Calculated properties

ordered Cd0.8Zn0.2Te (space group R3m, no. 160) was studied in r2SCAN+rVV10, where its mean phonon frequency (Cd) equals 97 cm-1, its mean phonon frequency (Zn) equals 121 cm-1 and its mean phonon frequency (Te) equals 109 cm-1.

Ni4B3 (space group C2/c) was studied in r²SCAN, where its mean phonon frequency (Ni) equals 219 cm-1 and its mean phonon frequency (B) equals 526 cm-1.

MnOF (space group P41212, no. 92) was studied in r2SCAN+U, where its mean phonon frequency equals 336 cm-1, its Debye temperature of the mean phonon frequency equals 645 K, its widest phonon gap equals 19 cm-1, its zero point energy equals 62.6 meV/atom and its isochoric specific heat at 298 K equals 0.658 J/(g K).

Sr2GeSe2S2 (space group P21/m, no. 11) was studied in r2SCAN+rVV10, where its mean phonon frequency (Sr) equals 101 cm-1, its mean phonon frequency (Ge) equals 213 cm-1, its mean phonon frequency (Se) equals 116 cm-1 and its mean phonon frequency (S) equals 239 cm-1.

NaBiF6 (space group R-3, no. 148) was studied in r²SCAN, where its mean phonon frequency (Na) equals 195 cm-1, its mean phonon frequency (Bi) equals 149 cm-1 and its mean phonon frequency (F) equals 280 cm-1.

Within r²SCAN, CaMn2As2 (space group P-3m1, no. 164) is found to have a mean phonon frequency (Ca) of 166 cm-1, a mean phonon frequency (Mn) of 167 cm-1 and a mean phonon frequency (As) of 158 cm-1.

Within r²SCAN, TmAsS (space group Pnma) is found to have a mean phonon frequency of 172 cm-1, a Debye temperature of the mean phonon frequency of 330 K, a widest phonon gap of 0 cm-1, a zero point energy of 32.0 meV/atom and an isochoric specific heat at 298 K of 0.254 J/(g K).

Tl2TeI2Cl4 (space group I4/m, no. 87) was studied in r2SCAN+rVV10, where its mean phonon frequency (Tl) equals 33 cm-1, its mean phonon frequency (Te) equals 132 cm-1, its mean phonon frequency (I) equals 71 cm-1 and its mean phonon frequency (Cl) equals 136 cm-1.

Hf2S (space group P63/mmc) was studied in r²SCAN, where its mean phonon frequency (Hf) equals 125 cm-1 and its mean phonon frequency (S) equals 290 cm-1.

Within r²SCAN, Sr6BiAl(BO3)6 (space group R-3, no. 148) is found to have a mean phonon frequency (Sr) of 136 cm-1, a mean phonon frequency (Bi) of 105 cm-1, a mean phonon frequency (Al) of 401 cm-1, a mean phonon frequency (B) of 900 cm-1 and a mean phonon frequency (O) of 467 cm-1.

Within r²SCAN, Er3CuGeS7 (space group P63, no. 173) is found to have a mean phonon frequency (Er) of 96 cm-1, a mean phonon frequency (Cu) of 146 cm-1, a mean phonon frequency (Ge) of 217 cm-1 and a mean phonon frequency (S) of 256 cm-1.

Sn3F8 (space group P21/c, no. 14) was studied in r2SCAN+rVV10, where its mean phonon frequency (Sn) equals 150 cm-1 and its mean phonon frequency (F) equals 273 cm-1.

Ca2MgPtO6 (space group P21/c, no. 14) was studied in r²SCAN, where its mean phonon frequency equals 339 cm-1, its Debye temperature of the mean phonon frequency equals 651 K, its widest phonon gap equals 56 cm-1, its zero point energy equals 63.1 meV/atom and its isochoric specific heat at 298 K equals 0.495 J/(g K).

Sr4CoNbO8 (space group Cmmm, no. 65) was studied in r2SCAN+U, where its mean phonon frequency (Sr) equals 143 cm-1, its mean phonon frequency (Co) equals 330 cm-1, its mean phonon frequency (Nb) equals 274 cm-1 and its mean phonon frequency (O) equals 407 cm-1.

Within r²SCAN, K2Cu3US5 (space group Cmcm, no. 63) is found to have a mean phonon frequency (K) of 111 cm-1, a mean phonon frequency (Cu) of 115 cm-1, a mean phonon frequency (U) of 109 cm-1 and a mean phonon frequency (S) of 231 cm-1.

Ag2As2O7 (space group Fd-3m, no. 227) was studied in r²SCAN, where its mean phonon frequency (Ag) equals 147 cm-1, its mean phonon frequency (As) equals 286 cm-1 and its mean phonon frequency (O) equals 443 cm-1.

Within r²SCAN, La2Mo3O12 (space group C2/c, no. 15) is found to have a mean phonon frequency (La) of 127 cm-1, a mean phonon frequency (Mo) of 284 cm-1 and a mean phonon frequency (O) of 427 cm-1.

Within r²SCAN, Nd3AgSiS7 (space group P63, no. 173) is found to have a mean phonon frequency (Ag) of 111 cm-1, a mean phonon frequency (Nd) of 105 cm-1, a mean phonon frequency (Si) of 393 cm-1 and a mean phonon frequency (S) of 243 cm-1.

A-site-ordered perovskite CaCu3Ru4O12 was studied in r²SCAN, where its mean phonon frequency equals 353 cm-1, its Debye temperature of the mean phonon frequency equals 676 K, its widest phonon gap equals 38 cm-1, its zero point energy equals 65.6 meV/atom and its isochoric specific heat at 298 K equals 0.466 J/(g K). Experimentally, it has a Debye temperature of 451 K (polycrystal, calorimetric, C = γT + βT³ fit above 2 K).

Within r²SCAN, BiGaTeO6 (space group P312, no. 149) is found to have a mean phonon frequency (Bi) of 91 cm-1, a mean phonon frequency (Ga) of 235 cm-1, a mean phonon frequency (Te) of 257 cm-1 and a mean phonon frequency (O) of 447 cm-1.

Ba4B2ON4 (space group Cmce, no. 64) was studied in r²SCAN, where its mean phonon frequency (Ba) equals 94 cm-1, its mean phonon frequency (B) equals 782 cm-1, its mean phonon frequency (O) equals 283 cm-1 and its mean phonon frequency (N) equals 433 cm-1.

Within r²SCAN, Rb2PbO3 (space group Cmc21, no. 36) is found to have a mean phonon frequency (Rb) of 83 cm-1, a mean phonon frequency (Pb) of 126 cm-1 and a mean phonon frequency (O) of 327 cm-1.

Within r2SCAN+U, Sr3YCoO6 (space group R-3c, no. 167) is found to have a mean phonon frequency (Sr) of 150 cm-1, a mean phonon frequency (Y) of 217 cm-1, a mean phonon frequency (Co) of 312 cm-1 and a mean phonon frequency (O) of 394 cm-1.

HfGeO4 (space group I41/amd, no. 141) was studied in r²SCAN, where its mean phonon frequency (Hf) equals 162 cm-1, its mean phonon frequency (Ge) equals 317 cm-1 and its mean phonon frequency (O) equals 481 cm-1.